DFT results

At the r2SCAN+rVV10 level, Ama2 Sr2SnS4(010) on Pnma SrV2O6(001) shows an interfacial work of separation of 0.58 J/m^2, a shortest interfacial contact distance of 2.52 Å and an interfacial dipole of -0.29 eV.

At the r2SCAN+rVV10 level, trigonal Li₂ThBr₆ (P3̄1m) shows an E above hull of 22 meV per atom, a cohesion energy of 3.90 eV/atom, a ρ of 4.58 g/cm^3 and a formation energy with SOC of -1.846 eV/atom.

According to v2-sregTM, triclinic ZnGa₂SeSTe₂ (P1) (-1% biaxial strain in the (100) plane) has a calculated minimum direct energy gap of 1.629 eV.

At the r2SCAN meta-GGA level, orthorhombic LaCo₅Zn₇ (Imm2) shows a ⟨V_Bader⟩(La) of 20.0 Å^3, a ⟨V_Bader⟩(Co) of 13.4 Å^3 and a ⟨V_Bader⟩(Zn) of 14.1 Å^3.

At the r2SCAN+rVV10 level, BaSrAu2Sb2 (P-3m1) shows a volume per atom of 29.1 Å³ per atom.

At the r2SCAN+rVV10 level, the 193Ir Mössbauer spectrum of monoclinic Sr₆IrPd (C2/m) shows an Ir isomer shift δ (vs. Ir metal) of 2.82 mm/s.

According to r2SCAN + spin-orbit coupling, p-type conduction in tetragonal ErAgS₂ (I4₁md) has a Seebeck coefficient S at T = 300 K and doping concentration 1e+18 cm⁻³ of 580 uV/K, a Seebeck coefficient S at T = 300 K and doping concentration 1e+19 cm⁻³ of 383 uV/K, a Seebeck coefficient S at T = 300 K and doping concentration 1e+20 cm⁻³ of 194 uV/K and a Seebeck coefficient S at T = 300 K and doping concentration 1e+21 cm⁻³ of 44 uV/K.

At the r2SCAN meta-GGA level, hexagonal V₄GaC₂Sb (P6̄m2) shows a saturation magnetisation μ_0M_s of 0.11 T and a spin polarization of the density of states at the Fermi level of -2 %.

According to HISS, rhombohedral AuAgCl₆ (R3̄) has a volume per atom of 24.9 Å³ per atom.

At the r2SCAN meta-GGA level, ScTa2Pt9 (P4/mmm) shows an unscreened free-electron (Drude) plasma energy of 2.45 eV, a minimum unscreened ħω_p over polarizations of 1.77 eV, a percentage of solar radiation absorbed by an opaque slab of 45 %, a light transmittance τv of a 10 nm layer of 13 %, a spectral width of the indefinite-permittivity range of 0.00 eV and an avg. Im ε_inter for λ from 800 to 2500 nm of 23.

At the r2SCAN meta-GGA level, Ni3Sn (Pmmn) shows a volume per atom of 12.5 Å³ per atom. Experimentally, Ni3Sn (Fm-3m) has a volume of 13.37 Å³/atom (diffraction).

According to r2SCAN+U, tetragonal Li₂CaUF₈ (I4̄) has a volume per atom of 12.5 Å³ per atom.

According to r2SCAN meta-GGA, tetragonal Sr₂AuZn₄Al₃ (P4̄m2) has a rigidity modulus of 23.2 GPa, an E-modulus of 61.7 GPa, a Poisson's ratio (μ) of 0.33, a ρ of 5.70 g/cm^3, a K of 59.7 GPa and a universal elastic anisotropy index of 0.83.

According to r2SCAN+rVV10 shifted to the HSE06 gap, Rb6HgSe4 (P63mc) has a calculated absorption onset energy minus bandgap of 0.07 eV, a direct absorption edge (α = 10 μm⁻¹) of 2.95 eV, an α_dir(589 nm) of 0.00 per μm and a maximum theoretical PV efficiency for a 0.5-micrometer-thick absorber (direct absorption only) of 17.0 %.

At the r2SCAN meta-GGA level, Li3Cd2AuO6 (C2/m) shows an E above hull of 43 meV per atom, a cohesion energy of 3.53 eV/atom, a ρ of 6.72 g/cm^3 and a formation energy with SOC of -1.271 eV/atom.

At the HSE06 hybrid DFT level, hexagonal CaAuAs (112̄0) (P6₃mc) (4.4 Å film) shows a calculated minimum direct energy gap of 1.273 eV.